DFT results

formula; symmetry; case; functional; remark; result; expt.
La₈As₃P₄; C2/m; -; r2SCAN+rVV10; -; "La 5d PDOS at EF (states/eV/La atom) 0.59; La 4f PDOS at EF (states/eV/La atom) 0.043; As 4s PDOS at EF (states/eV/As atom) 0.002; As 4p PDOS at EF (states/eV/As atom) 0.072; P 3p PDOS at EF (states/eV/P atom) 0.053"; -
MgSc₂S₄; Fd3̄m; -; a hybrid's calculation of manganese's light (HSE06 ΔSCF on r2SCAN+U's structure, scaled to measurement); -; Mn²⁺ emission energy 2.236 eV; -
Rb₂TlInO₄; P2/m; -; HSE06; -; theoretical band gap 2.47 eV; -
half-Heusler HfCoSb; -; -; rVV10; -; "G_iso 78.3 GPa; E (polycrystalline average) 197 GPa; polycrystalline Poisson's ratio ν 0.259; C11 260 GPa; C12 74.7 GPa; C13 74.7 GPa"; Young's modulus 192 GPa (sound velocities)
BiNpCl6; R-3; -; r2SCAN+rVV10 shifted to the HSE06 gap; -; "n∞ 2.00; electronic contribution to the dielectric constant 3.99; refractive index at a wavelength of 589 nm 2.09; optical birefringence (λ → ∞) 0.045; birefringence (λ = 589 nm) 0.068; Abbe's number 12"; -
KC₃O₅N₄H; P1̄; electrons; r2SCAN+SOC; The electrons are so heavy that they may hop rather than move in bands, which the calculation assumes; "thermoelectric power (TEP) at 300 K with doping of 1e+18 per cubic centimetre -745 uV/K; thermoelectric power (TEP) at 300 K with doping of 1e+19 per cubic centimetre -546 uV/K; thermoelectric power (TEP) at 300 K with doping of 1e+20 per cubic centimetre -348 uV/K; thermoelectric power (TEP) at 300 K with doping of 1e+21 per cubic centimetre -152 uV/K"; -
NbS₂Br₂; C2/m; -; r2SCAN+rVV10; -; "exfoliation energy normalised by in-plane area 14.5 meV Å⁻²; exfoliation energy 54 meV atom⁻¹; monolayer E_vac − E_VBM 5.90 eV; monolayer electron affinity 4.02 eV"; -
Cu₂AuZn₂; C2/m; -; r2SCAN; -; "imaginary part of the interband dielectric function at 3 eV 10; imaginary part of the interband dielectric function at 5 eV 5.1"; -
ordered HgAl₁.₅Ga₀.₅Se₂; Cm; -; PBEsol; -; "crystal density 5.401 g/cm^3; cell parameter a 22.33 angstrom; length of lattice vector b 3.720 angstrom; c 6.453 angstrom; ∠(a, c) of the conventional cell 95.53 °; average distance between Ga and its 4 nearest neighbours 2.478 angstrom"; -
La₃Rh₄Zn₇; C2/m; -; r2SCAN; -; E_f -0.56 eV per atom; -
CoW₃(PO₄)₆; R3; -; r2SCAN+U; -; "valence-band hole effective mass within the ab plane 14 m0; hole effective mass along the c axis 11 m0"; -
Tl3La2UTe6; C2/m; -; r2SCAN+rVV10; -; VB1–VB2 splitting in the spin channel of the VBM 0.00 eV; -
PrNiGe₃; Cmmm; (131) slab, nonmagnetic calculation; r2SCAN; -; surface energy per unit area 1.05 J m⁻²; -
Ti3GeO8; Amm2; -; r2SCANh; -; magnetization M 0.00 μB/atom; -
RbBr·H₂O; Pmma; -; r2SCAN+rVV10; -; theoretical monolayer band gap 3.76 eV; -
NiAgCu₃; Imm2; biaxially strained by -1.5% in the (001) plane; r2SCAN; -; wavenumber of the lowest-lying optical phonon at the Brillouin zone centre (negative if imaginary) 102.3 cm^-1; -
AgCuAl₂O₄; P6̄m2; v_O center, at (x, y, z) = (0, 0, 0.18), Wyckoff 2g; HSE06; further charges may be stable; "(+2/+1) thermodynamic transition level above the valence band edge 0.12 eV; (+2/+1) thermodynamic transition level below the conduction band edge 2.22 eV; (+1/0) thermodynamic transition level above the valence band edge 0.62 eV; (+1/0) thermodynamic transition level below the conduction band edge 1.72 eV"; -
TaW₅Mo₂; Pbam; neutral v_W center (site 3 of 3), 32-atom supercell; PBEsol; -; D(E) averaged from about 0.4 eV below to about 0.4 eV above EF 0.523 states/eV per atom; -
Y₃TaN₄; Cmmm; Fᵢ center; PBEsol; -; "binding energy for single-F insertion 2.05 eV; volume occupied by a single inserted F atom 11.5 Å3; net spin moment change of the simulation cell after inserting one fluorine atom 0.00 Bohr magnetons"; -
MgV₂Rh₃; P4/mmm; -; r2SCAN; -; "single-crystal elastic constant C11 332 GPa; single-crystal elastic constant C12 72.5 GPa; single-crystal elastic constant C13 138 GPa; single-crystal elastic constant C33 226 GPa; single-crystal elastic constant C44 97.1 GPa; single-crystal elastic constant C66 64.4 GPa"; -
CaMo₃O(PO₄)₃; P2₁/m; -; r2SCAN+U; -; E_f -2.46 eV per atom; -
RbSbS₂; P1̄; Sb_S center, Wyck. 2i, x/a = 0.29, y/b = 0.38, z/c = 0.62; r2SCAN+rVV10 with HSE06 band edges; -; free-to-bound emission linewidth at 300 K (hole capture in charge state -1) 0.38 eV; -
YInSe₃; R3m; -; r2SCAN+rVV10; -; "VB effective density of states at 300 K 8.6e+19 cm⁻³; energy separation ΔE to the next valence band 0.00 eV"; -
CrVO₂(OH)₂; P2₁/c; -; r2SCAN+rVV10; -; bulk elastic modulus 195 GPa; -
Pb₆(Te₂O₆)(TeO₃)₂Br₄; C2/m; -; r2SCAN shifted to the HSE06 gap; -; "n (λ = 589 nm, E at 32° to c) 2.22; index of refraction for b-polarized light (589 nm) 2.34; 589 nm refractive index along an indicatrix axis inclined at 48° to a 2.35"; -
Ba3LaPu2O9; C2/m; -; r2SCAN; -; "E_hull 57 meV atom⁻¹; atomization energy per atom 6.06 eV per atom; crystal density 7.51 g/cm^3; formation energy with SOC -3.293 eV per atom"; -
ilmenite NaSbO3; R-3; -; HSE06; -; theoretical band gap 4.40 eV; band gap 3.6 eV (ilmenite)
sapphire (Al₂O₃); -; (C_Al–Ca_Al) defect complex; HSE06; the host may rearrange around C_Al–Ca_Al(+2); "(+3/+2) thermodynamic transition level above the valence band edge 0.12 eV; (+3/+2) thermodynamic transition level below the conduction band edge 7.99 eV; (+2/+1) thermodynamic transition level above the valence band edge 0.66 eV; (+2/+1) thermodynamic transition level below the conduction band edge 7.45 eV"; -
BiAlF₆; R3̄; -; r2SCAN; -; "density-of-states mass of conduction electrons 1.0 m0; 300 K effective density of conduction-band states NC 2.6e+19 cm⁻³; E_CB2 − E_CB1 1.13 eV; hole mass 8.3 m0; DOS effective mass m*_DOS (holes) 10 m0; VB effective density of states at 300 K 8.2e+20 cm⁻³"; -
B2 BaTe; -; holes; r2SCAN+SOC; The undoped crystal's own electrons and holes change the coefficient by 10 μV/K or more up to 10¹⁸ per cm³ at 900 K, and the second set's often at heavier doping and lower temperature too. Those values hang on the gap, and on giving electrons and holes the same relaxation time. r2SCAN usually makes a gap too narrow. HSE06 gives these bands a gap of 1.42 eV; largest ratio of power factor to scattering time at 300 K with a thermopower of at least 100 μV/K in magnitude 14 ×10¹⁰ W/(m K² s); -
Sr₃Mg₂Cu₂As₄; P3̄m1; v_Mg center, defect formation energy minimized over growth conditions; r2SCAN with HSE06 band edges; further charges may be stable; "formation energy in the 0 charge state with the Fermi level at the valence band maximum 1.12 eV; formation energy in the -1 charge state with the Fermi level at the valence band maximum 1.14 eV; formation energy in the -2 charge state with the Fermi level at the valence band maximum 1.20 eV"; -
Li₇Nb₈O₂₄; P1; -; r2SCAN; -; "rigidity modulus 64.8 GPa; elastic modulus (E) 162 GPa; transverse contraction ratio 0.25; crystal density 4.59 g/cm^3; bulk modulus of elasticity 109 GPa; elastic anisotropy (universal index) 0.08"; -